{"formula": "Ti3TaIn2", "sg": "P4/mmm", "xc": "r²SCAN", "states at the Fermi level per eV per atom of its element (Ti 3d)": 0.56, "states at the Fermi level per eV per atom of its element (Ta 5d)": 0.46, "states at the Fermi level per eV per atom of its element (In 5s)": 0.006, "states at the Fermi level per eV per atom of its element (In 5p)": 0.11}
{"formula": "Rb4PrAc3O8", "sg": "R-3m", "xc": "HSE", "remark": "4f levels left out", "calculated band gap with spin-orbit coupling [eV]": 4.05}
{"formula": "Nb10C7", "sg": "C2/m", "xc": "r²SCAN", "elastic constant (C11) [GPa]": 432, "elastic constant (C12) [GPa]": 139, "elastic constant (C13) [GPa]": 131, "elastic constant (C22) [GPa]": 422, "elastic constant (C23) [GPa]": 181, "elastic constant (C33) [GPa]": 380}
{"formula": "YAgF4", "sg": "I41/amd", "xc": "r²SCAN", "elastic constant (C11) [GPa]": 126, "elastic constant (C12) [GPa]": 77.4, "elastic constant (C13) [GPa]": 66.3, "elastic constant (C33) [GPa]": 160, "elastic constant (C44) [GPa]": 27.3, "elastic constant (C66) [GPa]": 24.2}
{"formula": "AgInTe2", "sg": "I-42d", "case": "Ta on the Ag site, dopant: Ta, 12.5%", "xc": "Hartree-Fock", "remark": "doubtful: the moment doesn't fit the electron count, so bands are partly filled on this k-mesh", "calculated widest gap near the Fermi level [eV]": 2.344, "calculated gap between filled and empty levels [eV]": 0.000, "experiment": "undoped AgInTe2 (I-42d): band gap 0.95 eV (photoconductivity)"}
{"formula": "Fe2Co3Pt4", "sg": "C2/m", "xc": "GGA-PBEsol", "shortest distance between two atoms [Å]": 2.530}
{"formula": "hexagonal BN", "case": "+1.5% uniaxial strain parallel to [1-100]", "xc": "GFN1-xTB (tight binding)", "lowest optical phonon at the zone centre (negative if imaginary) [cm⁻¹]": 10.64}
{"formula": "Eu6ReO12", "sg": "R-3", "xc": "r²SCAN", "electrons per atom (filled shells, Eu 5d)": 1.1, "band centre from the Fermi level (filled shells, Eu 5d) [eV]": -3.73, "electrons per atom (filled shells, Eu 4f)": 6.3, "band centre from the Fermi level (filled shells, Eu 4f) [eV]": -1.10, "electrons per atom (filled shells, Re 5d)": 3.8, "band centre from the Fermi level (filled shells, Re 5d) [eV]": -6.71}
{"formula": "V4N", "sg": "Pm-3m", "xc": "MACE-MPA-0 (machine-learned potential)", "lowest optical phonon at the zone centre (negative if imaginary) [cm⁻¹]": 129.5}
{"formula": "MgAgCu", "sg": "P4/nmm", "case": "Zn on the Cu site, site fraction 1/8", "xc": "SCAN+rVV10", "density of states within about 0.4 eV of the Fermi level [states/eV per atom]": 0.264}
{"formula": "Ca3Ag3Zn", "sg": "C2/m", "xc": "r²SCAN", "electrons per atom (filled shells, Ag 4d)": 9.9, "band centre from the Fermi level (filled shells, Ag 4d) [eV]": -5.15, "electrons per atom (filled shells, Zn 3d)": 10, "band centre from the Fermi level (filled shells, Zn 3d) [eV]": -7.55}
{"formula": "film of largely disordered AlY on amorphous Al2O3, interfacial oxygen 7 nm⁻²", "xc": "r²SCAN", "remark": "a learned potential made the glass", "work function of the parted electrode [eV]": 3.123}
{"formula": "CdCrF6", "sg": "R-3", "xc": "r2SCAN+U", "formation energy [eV/atom]": -2.6}
{"formula": "ordered RuAl0.5Ga0.5", "sg": "P4/mmm", "xc": "GGA-PBEsol", "bulk modulus [GPa]": 225}
{"formula": "Cd4SnSe5", "sg": "I4/mmm", "case": "-2% uniaxial strain parallel to [110]", "xc": "r²SCAN", "lowest optical phonon at the zone centre (negative if imaginary) [cm⁻¹]": 32.19}
{"formula": "CaP7", "sg": "P21/c", "xc": "HSE06+SOC", "undoped Seebeck coefficient with scattering by density of states (900 K) [μV/K]": -519}